Q: What does r2SCAN meta-GGA give for AgSc(SO4)2 [C2/m, monoclinic]?
A: The electron effective mass along b is 1.4 m₀, the effective mass m_n* for electrons 2° away from the a axis is 5.6 m₀ and the electron effective mass at 2° from c* is 22 m₀.

Q: What does Meep, on r2SCAN give for Bi6NbO12 [R-3, rhombohedral]?
A: The wire-grid polarizer extinction ratio at 365 nm is 5.3 dB and the transmission of the wire grid at 365 nm is 88 %.

Q: What does r2SCAN meta-GGA give for amorphous Ni80Si20 (remark: a learned potential made the glass; some cells are partly ordered)?
A: The specific heat capacity in the harmonic approximation at 100 K is 0.238 J/g·K, the specific heat capacity in the harmonic approximation at 150 K is 0.329 J/g·K, the specific heat capacity in the harmonic approximation at 200 K is 0.380 J/g·K, the specific heat capacity in the harmonic approximation at 250 K is 0.409 J/g·K, the specific heat capacity in the harmonic approximation at room temperature is 0.427 J/g·K and the specific heat capacity in the harmonic approximation at 400 K is 0.447 J/g·K.

Q: What does r2SCAN+rVV10 give for Ba3B2Se6 [C2/m, monoclinic]?
A: The mean Bader charge on barium atoms is 1.48 e, the mean Bader charge on boron atoms is 0.94 e and the mean Bader charge on selenium atoms is -1.05 e.

Q: What does r2SCAN+rVV10 give for BS [P-3m1] (remark: without LO-TO splitting)?
A: The maximum zone-center phonon frequency (no LO-TO splitting) is 1045 1/cm.
Measurements on BS (rhombohedral layered r-BS, R-3m) find a highest zone-centre phonon of 1041 cm⁻¹ (powder, Raman scattering).

Q: What does r2SCAN meta-GGA give for CuSb2S4 [Fd-3m, cubic]?
A: The wavelength of the dip in R(λ) is 510 nm and the reflectivity at the dip wavelength is 37 %.

Q: What does HSE06 hybrid DFT give for the (100) KMnTe2 surface [I-4m2, tetragonal] (10.7 Å thick film)?
A: The calculated band gap is 0.00 eV.

Task: estimate the SOGGA result for thortveitite-type indium disilicate (+2% strain along the [001] axis, no transverse cell relaxation).
Answer: lowest Γ-point phonon frequency excluding acoustic modes (imaginary reported as negative) 105.6 1/cm

Q: What does r2SCAN+rVV10 shifted to the HSE06 gap give for Na3Ba2EuBiSb2 [Amm2, orthorhombic]?
A: The long-wavelength refractive index is 2.82, the high-frequency dielectric constant is 7.96, the refractive index at 589 nm is 3.17, the birefringence in the long-wavelength limit is 0.087, the Δn at 589 nm is 0.076 and the optical absorption edge at 1 μm⁻¹ (direct transitions only) is 1.18 eV.

Task: estimate the r2SCAN+rVV10 result for C13H19NO7 [P21].
Answer: energy above the convex hull 214 meV atom⁻¹, cohesive energy (E_coh) 4.63 eV/atom and D_calc 1.51 g/cc

Task: estimate the r2SCAN+rVV10 result for BaY2Se4 [Pnma, orthorhombic] (calculated at 600 K).
Answer: median mean free path Λ of thermal energy carriers 12 nm, median velocity of the phonons responsible for heat conduction 2.0 km/s and median lifetime of heat-carrying phonons 5.3 ps

Q: What does r2SCAN meta-GGA give for Sr2CaAg6 [P6/mmm]?
A: The volume per atom is 25.5 Å³ per atom.

Task: estimate the r2SCAN meta-GGA result for LaW2B6 [Immm, orthorhombic].
Answer: stiffness matrix element C44 197 GPa, stiffness matrix element C55 195 GPa and stiffness matrix element C66 226 GPa

Task: estimate the r2SCAN+rVV10 result for the cubic PrPt2(110)/cubic ScPdSb(110) interface (remark: this method failed a lab check: work of separation).
Answer: work of separation per unit area 2.44 J/m²

Task: estimate the r2SCAN+rVV10 and r2SCAN result for ordered Hg0.25Cd0.75Te [I-42m, tetragonal] (remark: signs depend on the cell's orientation).
Answer: piezoelectric tensor component e14 -0.09 C m⁻² and piezoelectric tensor component e36 -0.09 C m⁻²

Q: What does r2SCAN+rVV10 give for CH4LiO3P [P2_1/c, monoclinic]?
A: The electric field gradient (EFG) V_zz at phosphorus nuclei is 3.94 ×10²¹ V/m² and the EFG asymmetry (P) is 0.60.